Computed values

formula & symmetry & system & experiment & functional & remark & result \\
\hline
Ba2La2CoTe2O12 & R-3 & - & ordered moment = 0.63 μB (for Co, 1.6 K, powder neutron diffraction) & r²SCAN+U & - & largest sphere-integrated spin magnetic moment 2.62 μB \\
In2Se3 & Cc & interstitial In & - & DD-RSH-CAM & further charges may be stable & (1+/3+) level relative to the valence band maximum 1.30 eV; (1+/3+) level's depth below the conduction band minimum 0.51 eV; (0/1+) level relative to the valence band maximum 1.80 eV; (0/1+) level's depth below the conduction band minimum 0.02 eV \\
HgPbP14 & Pnma & Si on P's site, site 4c at 0.09 0.25 0.39, in the growth that favours it most & - & r²SCAN with HSE06 band edges & further charges may be stable & formation energy at the VBM for charge state 0 1.25 eV; formation energy at the VBM for charge state -1 2.07 eV \\
ErAu & Cmcm & - & - & r2SCAN meta-GGA & - & B_0 96 GPa \\
InAl3Te4 & P63mc & at 300 K & - & r²SCAN+rVV10 & - & median MFP of heat-carrying phonons 72 nm; median speed of heat-carrying phonons 1.6 km s⁻¹; τ_median of heat-conducting phonons 34 ps \\
LaIrB & Cmce & - & - & r2SCAN meta-GGA & - & interband ε_2 at 3 eV 14; interband ε_2 at 5 eV 8.0 \\
LuCd4O(BO3)3 & Cm & - & - & DFT (PBEsol) & - & formation enthalpy -2.1 eV per atom \\
CaAl2Ge2O8 & P-3 & electrons & - & r²SCAN+SOC & - & S (900 K, doping 1e+18 cm⁻³) -534 uV/K; S (900 K, doping 1e+19 cm⁻³) -337 uV/K; S (900 K, doping 1e+20 cm⁻³) -156 uV/K \\
ScRhPdAl & F-43m & - & - & r2SCAN meta-GGA & - & formation enthalpy -1.0 eV per atom \\
Ga4Se7S & P1 & - & - & r2SCAN meta-GGA & doubtful & directionally averaged hole effective mass (harmonic mean) 1.533 mₑ \\
Mg2Pd5Ag3Au2 & Cm & at 2.5 GPa & - & DFT (PBEsol) & - & calculated bandgap energy 0.0 eV \\
ScCo6Si6 & P6/mmm & - & - & r2SCAN meta-GGA & - & calculated bandgap energy 0.0 eV \\
scheelite-type LuVO4 & I4_1/a & interstitial vanadium & - & HSE06 hybrid DFT & - & (0/2+) level relative to the valence band maximum 2.57 eV; (0/2+) level's depth below the conduction band minimum 1.61 eV \\
LaAg4Al & Cmmm & - & - & r2SCAN meta-GGA & - & 5d-projected local density of states at the Fermi level per eV per lanthanum atom 1.06; 4f-projected local density of states at the Fermi level per eV per lanthanum atom 0.097; 4d-projected local density of states at the Fermi level per eV per silver atom 0.054; 3p-projected local density of states at the Fermi level per eV per aluminum atom 0.57 \\
Mg2Rh3Si & R-3m & (01-15) surface & - & r2SCAN meta-GGA & - & E_surf 1.8 J m-2 \\
Ti2ZrMoS8 & P2/m & constrained to the Ti2ZrMoSe8 lattice & - & HSE06 hybrid DFT & - & density of states N(E) averaged over approximately E_F ± 0.4 eV 0.089 states/eV per atom; spin polarization ratio near the Fermi energy 79.68 %; largest atomic spin magnetic moment 1.580 μB \\
hexagonal rhenium(10-10)/rhombohedral RbLaS2(10-14) & - & - & - & r²SCAN+rVV10 & this method failed a lab check: work of separation & ideal work of separation 1.76 J m-2 \\
Pt4AgTiCu4 & Pmmm & under 10 GPa pressure & - & PET-OMat-S (machine-learned potential) & without LO-TO splitting & highest Γ-point phonon frequency 274 1/cm \\
BeSiSbP & Cc & - & - & r2SCAN meta-GGA & - & κ_lat along the a axis at 300 K from the phonon Boltzmann equation in r2SCAN 48.26 W/m·K; lattice thermal conductivity along the b axis at 300 K (BTE, r2SCAN) 45.66 W/m·K; c-axis lattice thermal conductivity at 300 K from the Boltzmann transport equation with r2SCAN 50.37 W/m·K; mean free path above which phonons carry half of the heat at 300 K (Boltzmann transport, r²SCAN) 544.4 nm; average LTC at 300 K excluding isotope scattering, from r2SCAN Boltzmann transport calculations 49.31 W/m·K; 4-phonon to total scattering rate ratio for heat-carrying modes (phonon BTE, r2SCAN, 300 K) 5.0 % \\
C8H12ClNO6 & P-1 & - & - & r²SCAN+rVV10 & - & effective mass of electrons 21.00 mₑ \\
Ca2CdAs2 & Cmc2_1 & - & - & r²SCAN+rVV10 & - & average phonon frequency of the Ca atoms 166 1/cm; average phonon frequency of the Cd atoms 107 1/cm; average phonon frequency of the As atoms 143 1/cm \\
alpha-LiAlSiO4 & R3 & - & - & r2SCAN meta-GGA & - & maximum longitudinal piezoelectric coefficient e_33* 0.13 C/m2; maximum d_33 over all directions 0.8 pC/N; largest piezoelectric shear constant d 1.2 pC/N; absolute value of the hydrostatic piezoelectric charge coefficient 0.0 pC/N; maximum longitudinal piezoelectric voltage coefficient g_33* 16.1 mV m/N; maximum thickness-mode electromechanical coupling coefficient k_t² 0.2 % \\
NbTiMo4 & P3m1 & - & - & PET-MAD-S 1.6 (machine-learned potential) & - & formation enthalpy -0.1 eV per atom \\
Ca2CoPtN & P4/mmm & - & - & r2SCAN meta-GGA & - & elastic stiffness constant C11 154 GPa; elastic stiffness constant C12 38.8 GPa; elastic stiffness constant C13 43.8 GPa; elastic stiffness constant C33 294 GPa; elastic stiffness constant C44 32.7 GPa; elastic stiffness constant C66 43.7 GPa \\